Calculated properties

ReBr5 (P-1) was studied in r2SCAN+rVV10, where its mean atomic volume equals 28.4 Å3/atom. Within r2SCAN+SOC, rhombohedral Ga3Rh4Sc (#166) is found to have a N(E) within ~0.2 eV of EF of 0.287 states/eV per atom. ScIrO4 (P21/c) was studied in HSE06, where its conduction-band effective mass equals 3.30 m₀. tetragonal SnMg2SrSi (#107) was studied in r2SCAN, where its bulk modulus equals 48 GPa. BaAl2Si4S12 (P4/mcc) was studied in r2SCAN+rVV10, where its magnetic moment equals 0.00 μB/atom. Within PBEsol, rhombohedral Ag2AuPt (#166) (remark: doubtful) is found to have a N(E) within ~0.4 eV of EF of 0.372 states/eV per atom. Within HSE06 + spin-orbit coupling, BeZnGe2As4 (I-42m) is found to have an undoped Seebeck coefficient α at 300 K (scattering rate ∝ DOS) of -347 uV/K, an undoped Seebeck coefficient α at 600 K (scattering rate ∝ DOS) of -306 uV/K and an undoped Seebeck coefficient α at 900 K (scattering rate ∝ DOS) of -243 uV/K. Within r2SCAN, rhombohedral Zn3Be2Se4Te (#160) is found to have a mean atomic volume of 21.6 Å3/atom. Within r2SCAN, rhombohedral AlF3 is found to have a shear modulus G of 70 GPa and an E of 140 GPa. Within r2SCAN, Ca2ZnIn2 (C2/m) is found to have an avg. Bader vol. (Ca) of 16.1 Å^3, an avg. Bader vol. (Zn) of 24.9 Å^3 and an avg. Bader vol. (In) of 38.1 Å^3. tetragonal Ru2ZrSiGe (#123) (1 + 1 superlattice) was studied in r2SCAN, where its formation energy from the elements equals -0.67 eV per atom. orthorhombic Pd3As2 (#72) was studied in r2SCAN, where its palladium 4d density of states at the Fermi energy per eV per palladium atom equals 0.25, its arsenic 4s density of states at the Fermi energy per eV per arsenic atom equals 0.036 and its arsenic 4p density of states at the Fermi energy per eV per arsenic atom equals 0.47. Be on Ga's site next to Li on Ga's site in wurtzite GaN (P63mc) was studied in HSE06, where its triple acceptor level (−3/−2) above Ev equals 2.05 eV and its triple acceptor level (−3/−2) below Ec equals 1.14 eV. cubic AlLu (#221) (-0.8% uniaxial strain along [001]) was studied in r2SCAN (remark: doubtful: the differences between the cells may be largely numerical noise or rounding), where its frequency of the lowest Γ-point optical mode (negative values denote imaginary frequencies) equals 240.1 cm-1. triclinic C10H14Cd2Cl4CuN4O8 (#2) was studied in r2SCAN+rVV10, where its elastic constant C44 equals 11.7 GPa, its elastic constant C55 equals 14.0 GPa, its elastic constant C66 equals 15.0 GPa, its elastic constant C14 equals 4.2 GPa, its elastic constant C15 equals 9.3 GPa and its elastic constant C16 equals -1.5 GPa. Within WC, a (010)-oriented surface of orthorhombic Ag6Au2Sb (#71) (8.7 Å film) is found to have a work function Φ of 4.07 eV. Within r2SCAN, trigonal Pd2ZrSrSb2 (#164) is found to have a mean atomic volume of 23.7 Å3/atom. Within r2SCAN+SOC, a (110)-oriented surface of cubic GaCuPdIr (#216) (10.6 Å film) is found to have a work function Φ of 4.93 eV. Within r2SCAN+U, LaMgNiFeO6 (Pc) is found to have a closest Fe–O contact distance of 1.87 angstrom, a closest Ni–O contact distance of 1.96 angstrom, a closest Mg–O contact distance of 2.15 angstrom and a closest La–O contact distance of 2.34 angstrom. orthorhombic PdRb2Br2Cl2 (#65) was studied in HSE06, where its computed minimum direct band gap equals 2.72 eV and its computed band gap in the presence of spin-orbit coupling equals 2.66 eV. Within r2SCAN+U, scaled to measurement, Pb8Cd(BO3)6 (R-3) is found to have a Mn²⁺ luminescence energy from r2SCAN+U of 1.80 eV. Within r2SCAN, tetragonal Au5MgSc4 (#123) is found to have a bare Drude plasma energy of 5.22 eV, a minimum principal-axis bare plasma energy ħω_p,min of 4.81 eV, a lowest plasmon excitation energy of 11.83 eV, a −ε1/ε2 at 633 nm of 0.64, a fraction of incident sunlight absorbed by an opaque specimen of 37 % and a light transmittance τv of a 10 nm layer of 49 %. Within HSE06, trigonal SnMoW2C4 (#156) is found to have a computed bandgap energy of 0.00 eV. rhombohedral Sc2S3 (#148) was studied in r2SCAN, where its mean atomic volume equals 21.8 Å3/atom. Within r2SCAN, orthorhombic FeTa3B7 (#63) is found to have a D(EF) with spin-orbit interaction of 0.23 per eV per atom and an E_coh with spin-orbit coupling of 7.01 eV per atom. Within r2SCAN shifted to the HSE06 gap + spin-orbit coupling, rhombohedral MgBi2S4 (#166) is found to have a refractive index n (λ → ∞) of 3.29, an ε∞ of 10.8, a refractive index at a wavelength of 589 nm of 3.84, a birefringence in the long-wavelength limit of 0.163, a birefringence (λ = 589 nm) of 0.184 and a photon energy at which the direct absorption coefficient reaches 1 μm⁻¹ of 1.20 eV. triclinic ordered CuIn0.75Al0.25Se2 (#1) was studied in r2SCAN, where its computed bandgap energy equals 0.32 eV. Measurements on CuIn0.75Al0.25Se2 (alloy, I-42d) find a band gap of 1.25 eV (film, long-wavelength edge of solar-cell quantum efficiency). Within Boltzmann equation in r2SCAN+U, with F's mass set to 1, WO2F (C2/c) (temperature: 300, grain: 50, mass of: F, mass: 1.0) (remark: without scattering by spins) is found to have a κl,avg (300 K, BTE, r2SCAN+U, mass of one element modified) of 19.85 W/(m K), a κL along the highest-κL direction with one element's mass modified (BTE, r²SCAN+U, 300 K) of 20.68 W/(m K), a smallest principal value of the lattice thermal conductivity tensor at 300 K from the Boltzmann transport equation with r²SCAN+U and a modified mass for one element of 18.83 W/(m K), a max/min anisotropy of κ_lat at 300 K from the r2SCAN+U phonon BTE with mass substitution on one element of 1.10, an isotopically pure κ_lat at 300 K (orientational average, phonon BTE, r²SCAN+U, mass substitution on one element) of 19.91 W/(m K) and a lattice thermal conductivity along the a axis at 300 K from the Boltzmann transport equation using r²SCAN+U, with the mass of one element altered of 19.35 W/(m K). rhombohedral Ga2Ni2Li2Ge (#160) was studied in r2SCAN, where its mean atomic volume equals 12.7 Å3/atom. cubic Hf3MgN4 (#221) was studied in r2SCAN, where its charge-current spin polarization Pj (majority spin positive) equals 0.00 %, its smallest principal plasma frequency equals 6.73 eV, its maximum directional plasma frequency ωp,max equals 6.73 eV, its ρλ figure of merit equals 12.7 10⁻¹⁶ Ω m², its best-axis ρλ product equals 12.7 10⁻¹⁶ Ω m² and its ρλ along the worst axis equals 12.7 10⁻¹⁶ Ω m². Within r2SCAN+U, inverse spinel CuFe2O4 (Imma) (at 600 K) is found to have a frequency ω at which the normalized cumulative κL of 100 nm grains reaches 50% of 89 cm-1 and a frequency ω at which the normalized cumulative κL of 100 nm grains reaches 90% of 264 cm-1. Within r2SCAN, luzonite-type In0.25Ga0.75P is found to have a maximum Pockels coefficient r_max of 1.84 pm/V, a max. electro-optic FOM (n³r) of 54.1 pm/V, a maximum electro-optic figure of merit n³r/ε (ε along the field) of 4.54 pm/V and an optical index n of 3.087.